DFT (r2SCAN) predicts that Zn2Ge3O8 (P4332) has a mean atomic volume Vat (T = 300 K) of 10.77 A^3/atom, a crystal density (300 K) of 5.65 g/cc, a bulk modulus without zero-point or thermal effects of 163 GPa, a bulk modulus B at 0 K of 159 GPa, a bulk modulus B at room temperature of 158 GPa and an isobaric heat capacity at room temperature of 234 J/(mol K). Experimentally, it has a volume of 10.65 Å³/atom (diffraction) and a density of 5.72 g/cm³ (ordered spinel, X-ray density). DFT (r2SCAN) gives lonsdaleite silicon (Si) a mean atomic volume Vat (T = 300 K) of 20.28 A^3/atom, a crystal density (300 K) of 2.30 g/cc, a bulk modulus without zero-point or thermal effects of 97 GPa, a bulk modulus B at 0 K of 95 GPa, a bulk modulus B at room temperature of 95 GPa and an isobaric heat capacity at room temperature of 19.9 J/(mol K). Experimentally, Si (Fd-3m) has a volume of 20.02 Å³/atom (diffraction), a bulk modulus of 99 GPa (experimental reference value) and a heat capacity of 19 J/(mol K) (293 K). Experimentally, Si (diamond, Fd-3m) has a density of 2.34 g/cm³ (theoretical (fully dense)). DFT (r2SCAN) gives trigonal barium zincate (BaZnO2) (P3_121) a mean atomic volume Vat (T = 300 K) of 16.99 A^3/atom, a crystal density (300 K) of 5.73 g/cc, a bulk modulus without zero-point or thermal effects of 93 GPa, a bulk modulus B at 0 K of 91 GPa, a bulk modulus B at room temperature of 89 GPa and an isobaric heat capacity at room temperature of 87.6 J/(mol K). Experimentally, it has a volume of 16.84 Å³/atom (diffraction). DFT (r2SCAN) gives triclinic CeHf3O8 (P1) a mean atomic volume Vat (T = 300 K) of 11.92 A^3/atom, a crystal density (300 K) of 9.33 g/cc, a bulk modulus without zero-point or thermal effects of 211 GPa, a bulk modulus B at 0 K of 202 GPa, a bulk modulus B at room temperature of 196 GPa and an isobaric heat capacity at room temperature of 236 J/(mol K).